Simulation summary

| Compound | Symmetry | Case | Method | Remark | Result | experiment |
|---|---|---|---|---|---|---|
| AlAgLi2F6 | R3 | - | DFT (r2SCAN) | - | electron density of states mass 0.65 m_e; effective density of conduction states at 300 K 1.3e+19 per cm³; distance to the next conduction band 4.86 eV; hole mass 40 m_e; hole density of states mass 34 m_e; effective density of valence states at 300 K 5e+21 per cm³ | - |
| SnPt3La | P4mm | - | DFT (r2SCAN) | metallic, and in good metals electrons carry most of the heat | bulk over shear modulus 2.52; longitudinal sound speed 3.71 km/s; transverse sound speed 1.89 km/s; mean sound speed 2.12 km/s; Debye temperature 227 K; minimum lattice thermal conductivity 0.54 W/(m K) | - |
| Al2ZrN | Cmmm | - | DFT (PBEsol) | doubtful | mean Fermi velocity 4.736 10⁵ m/s | - |
| IrPa3Cs2O12 | C2/m | - | hybrid DFT (HSE06) | - | calculated least direct gap 1.21 eV | - |
| AgNaSe | Pnma | - | DFT (r2SCAN) | - | mean electron mass 0.12 m_e | - |
| In5C3 | P-1 | - | DFT (r2SCAN) | - | net moment 0.00 μB/atom | - |
| Sn3Ca2Sr5N2 | Cmmm | - | DFT (r2SCAN) | - | states at the Fermi level per eV per atom of its element (Sr 4d) 0.066; states at the Fermi level per eV per atom of its element (Ca 3d) 0.031; states at the Fermi level per eV per atom of its element (Sn 5s) 0.024; states at the Fermi level per eV per atom of its element (Sn 5p) 0.19; states at the Fermi level per eV per atom of its element (N 2p) 0.025 | - |
| AgCs3F5 | P4/mbm | - | DFT (r2SCAN) | - | magnetisation 0.055 T | - |
| Ir2Y2Si | C2/c | - | DFT (r2SCAN) | - | electrons per atom (filled shells, Y 4d) 2.0; band centre from the Fermi level (filled shells, Y 4d) -2.82 eV; electrons per atom (filled shells, Ir 5d) 8.1; band centre from the Fermi level (filled shells, Ir 5d) -3.05 eV; electrons per atom (filled shells, Si 3p) 2.9; band centre from the Fermi level (filled shells, Si 3p) -3.92 eV | - |
| HfS2Br2 | P-1 | - | r2SCAN+rVV10 | - | calculated layer band gap 2.14 eV; calculated layer least direct gap 2.17 eV; calculated layer band gap with spin-orbit coupling 2.13 eV | - |
| In2NaKBr6 | R3 | - | r2SCAN+rVV10 shifted to the HSE06 gap | - | calculated onset above band gap 0.26 eV; onset of direct absorption at 10 per μm 2.49 eV; direct absorption at 589 nm 0.00 per μm; efficiency of an ideal solar cell 0.5 μm thick by direct absorption 10.6 % | - |
| SnAl4Se7 | Pc | antisite selenium on the aluminum sublattice, Wyckoff site 2a, (x, y, z) = (0, 0.06, 0), atomic chemical potentials minimizing the defect formation energy | r2SCAN+rVV10 with HSE06 band edges | - | formation energy with Fermi level at valence band top (charge +3) 1.26 eV; formation energy with Fermi level at valence band top (charge +2) 1.35 eV; formation energy with Fermi level at valence band top (charge +1) 1.51 eV; formation energy with Fermi level at valence band top (charge 0) 2.14 eV; formation energy with Fermi level at valence band top (charge -1) 3.58 eV; formation energy with Fermi level at valence band top (charge -2) 5.82 eV | - |
| Ir2NbYSb2 | Pmn2_1 | - | DFT (r2SCAN) | - | calculated least direct gap with spin-orbit coupling 1.16 eV | - |
| Ni6FeSb | P4/mmm | - | DFT (r2SCAN) | - | resistivity times mean free path along worst axis 51.6 ×10⁻¹⁶ Ω m² | - |
| Be4KAs3 | P4/mmm | - | DFT (r2SCAN) | - | shear modulus 33 GPa; Young's modulus 81 GPa | - |
| ZnTiB2O6 | P2_1/c | - | DFT (r2SCAN) | - | hole mass (at 28° from the normal to the bc plane) 1.7 m_e; hole mass (at 8° from [10−1]) 6.2 m_e; hole mass (along b) 6.2 m_e | - |
| I4/mmm Pa(110) on P-6m2 InSe(0001) | - | - | r2SCAN+rVV10 | this method failed a lab check: work of separation | work of separation 1.53 J/m² | - |
| Ta2Li2Se3S | P3m1 | substitutional arsenic on the selenium site (site 3 of 3), 1 out of 12 | DFT (r2SCAN) | - | substitution energy 1.13 eV | - |
| CuSiO3 | P-1 | double counting: following, bands: r2scan, kelvin: 600 | r2SCAN+DMFT at 600 K | - | magnetic ions' share of the states at the poorer edge of the gap by DMFT, taken as 0 if there is no gap or a wide band sets it 60 % | - |
| NpCuF6 | P-1 | - | DFT (r2SCAN) | - | hole mass (at 7° from the normal to the bc plane) 2.9 m_e; hole mass (at 19° from c) 14 m_e; hole mass (at 18° from b) 19 m_e | - |
| SrCa2F6 | P-31m | - | DFT (r2SCAN) | - | static permittivity 8.0 | - |
| AuLaSr | Cmcm | - | DFT (r2SCAN) | - | calculated band gap 0.00 eV | - |
| C15 Cr2Ta | - | substitutional zirconium on the chromium site, 1 out of 16 | TM | doubtful: it includes the strain energy of another functional's geometry | substitution energy 1.62 eV | - |
| Sn3Te2Se | Immm | - | r2SCAN+rVV10 | - | shear modulus 31.1 GPa; Young's modulus 77.0 GPa; Poisson ratio 0.24; density 6.35 g/cm³; hydrostatic bulk modulus 48.8 GPa; universal anisotropy index 2.4 | - |
| CdCu2SiSeS3 | Cm | substitutional chromium on the copper site | r2SCAN with HSE06 band edges | further charges may be stable | zero phonon line (electron capture at charge +1) 1.06 eV; relaxation energy (electron capture at charge +1) 0.16 eV; mean phonon energy (electron capture at charge +1) 38 meV; lower bound on the Huang Rhys factor (electron capture at charge +1) 4.2; classical barrier to nonradiative capture (electron capture at charge +1) 1.28 eV; emission peak if radiative (electron capture at charge +1) 0.90 eV | - |
| ScSe | P-6m2 | - | DFT (LDA) | - | volume 19.3 Å³/atom | ScSe (Fm-3m): volume = 20.09 Å³/atom (diffraction) |
| C12H23PSe | P-1 | - | r2SCAN+rVV10 | - | distance to the next valence band 0.03 eV | - |
| c-In2O3 | - | complex of substitutional zirconium on the indium site and substitutional molybdenum on the indium site | DFT (r2SCAN) | - | transition level above valence band (+4/+3) 0.77 eV; transition level above valence band (+3/+2) 1.38 eV | - |
| defect chalcopyrite Al2HgTe4 | - | holes | HSE06+SOC | - | highest power factor over relaxation time (300 K) 7.2 ×10¹⁰ W/(m K² s); highest power factor over relaxation time (600 K) 24 ×10¹⁰ W/(m K² s); highest power factor over relaxation time (900 K) 40 ×10¹⁰ W/(m K² s) | - |
| Ti2FeBa4O10 | Cmce | - | r2SCAN+U | - | vibrational free energy (50 K) 57 meV/atom; vibrational free energy (100 K) 55 meV/atom; vibrational free energy (200 K) 43 meV/atom; vibrational free energy (298 K) 22 meV/atom; vibrational free energy (600 K) -78 meV/atom; vibrational free energy (1000 K) -266 meV/atom | - |
| LaGe | Cmcm | - | PET-MAD-S 1.6 (machine-learned potential) | - | volume 26.7 Å³/atom | - |
| C7H11NO4 | P2_1 | - | vdW-DF3-opt1 | doubtful | mean electron mass 3.53 m_e | - |